Computed values

Calculations on trigonal LaAlGe₂ (P3̄m1) with DFT-r2SCAN yield an average volume per atom of 23 Å³ per atom. With DFT-PBEsol, we obtain for orthorhombic Bi₂SO₆ (Ccce) an average volume per atom of 13 Å³ per atom. Calculations on a random alloy of Zr1.25Sc3.75Si3 (P63/mcm) with DFT-r2SCAN yield an average volume per atom of 20 Å³ per atom. With AM05, we obtain for tetragonal Ca₂PtNiGe₂ (P4̄m2) an average volume per atom of 20 Å³ per atom. Calculations on orthorhombic NbPt₂ (Immm) with BLYP yield an average volume per atom of 17 Å³ per atom. When NbPt2 (Immm) is measured, the volume is 15.60 Å³/atom (diffraction). Calculations on YCo2Si2 (I4/mmm) with DFT-r2SCAN yield an average volume per atom of 14 Å³ per atom. With DFT-r2SCAN, we obtain for triclinic CoNi₂Al₈ (P1̄) an average volume per atom of 15 Å³ per atom. Calculations on δ-cesium lead iodide with AM05 yield an average volume per atom of 47 Å³ per atom. Measurements on it find a volume of 47.46 Å³/atom (295 K, diffraction). With DFT-PBEsol, we obtain for tetragonal Mg₂Pd₃Zn (P4/mmm) an average volume per atom of 15 Å³ per atom. With AM05, we obtain for rhombohedral ordered Cd₀.₇₅Hg₀.₂₅Te (R3m) an average volume per atom of 34 Å³ per atom. With r2SCAN+rVV10, we obtain for monoclinic ZrTa₂SnSe₈ (P2/m) (+2% uniaxial strain along [010]) (remark: doubtful: the cells may differ in a second way, such as a distortion that only some of them made, so their differences needn't come from the stated change) an average volume per atom of 25 Å³ per atom. With DFT-r2SCAN, we obtain for orthorhombic Sc₃MoC₄ (Immm) an average volume per atom of 12 Å³ per atom. Calculations on LaAlF6 (R-3) with DFT-r2SCAN (remark: doubtful: the cell's symmetry or starting geometry may have kept it from a lower structure) yield an average volume per atom of 18 Å³ per atom. Calculations on trigonal BaMgAu₂In₂ (P3̄m1) with r2SCAN+SOC yield an average volume per atom of 26 Å³ per atom. Calculations on tetragonal oxygen difluoride (OF₂) (I4₁/amd) with r2SCAN+D3(BJ) (remark: doubtful: two programs disagree under rVV10) yield an average volume per atom of 16 Å³ per atom. Calculations on orthorhombic Ag₃GeS₄ (Pmn2₁) (-2% uniaxial strain along [001]) with DFT-r2SCAN yield an average volume per atom of 22 Å³ per atom. With GFN1-xTB (tight binding), we obtain for orthorhombic Ge₂Si (Imm2) (-3% uniaxial strain along [001]) an average volume per atom of 23 Å³ per atom. Calculations on α-zinc pyrovanadate (+3% biaxial strain in the (001) plane) with DFT-PBEsol yield an average volume per atom of 14 Å³ per atom. In the lab, unstrained Zn2V2O7 (C2/m) shows a volume of 12.71 Å³/atom (diffraction). With r2SCAN+rVV10, we obtain for rhombohedral Cs₂BaO₂ (R3̄m) an average volume per atom of 27 Å³ per atom. With DFT-r2SCAN, we obtain for orthorhombic YNiGeSi (Cmcm) an average volume per atom of 17 Å³ per atom. With DFT-r2SCAN, we obtain for orthorhombic Co₃Ga₂Ge₂ (Immm) an average volume per atom of 13 Å³ per atom. With MACE-MPA-0 (machine-learned potential), we obtain for rhombohedral Co₂AgAl₄ (R3̄m) an average volume per atom of 14 Å³ per atom. Calculations on WV4C5 (P-6m2) with DFT-PBEsol yield an average volume per atom of 9 Å³ per atom. Calculations on rhombohedral Mg₃In₂B₂ (R3̄m) with DFT-r2SCAN yield an average volume per atom of 17 Å³ per atom. With r2SCAN+D3, we obtain for hexagonal zirconium triiodide (ZrI₃) (P6₃/mcm) an average volume per atom of 38 Å³ per atom. In the lab, it shows a volume of 37.78 Å³/atom (diffraction). Calculations on YMg2Sn (P4/mmm) with DFT-r2SCAN yield an average volume per atom of 24 Å³ per atom. Calculations on cubic copper monotelluride (CuTe) (F4̄3m) with DFT-r2SCAN yield an average volume per atom of 25 Å³ per atom. Measurements on CuTe (Pmmn) find a volume of 22.45 Å³/atom (diffraction). With rVV10, we obtain for rhombohedral TiTeH₂ (R3̄m) an average volume per atom of 13 Å³ per atom. With DFT-PBEsol, we obtain for rhombohedral Sc₄Au₃In (R3̄m) (at 3 GPa) an average volume per atom of 19 Å³ per atom. With DFT-r2SCAN, we obtain for orthorhombic PdSn₄ (Ccce) (+1% uniaxial strain along [100]) an average volume per atom of 24 Å³ per atom. As measured, unstrained PdSn4 (Ccce) has a volume of 23.55 Å³/atom (diffraction). With DFT-r2SCAN, we obtain for CoGeN2 (P63/mmc) an average volume per atom of 10 Å³ per atom. Calculations on SrRu2Sn2B (P4/mmm) with DFT-r2SCAN yield an average volume per atom of 19 Å³ per atom.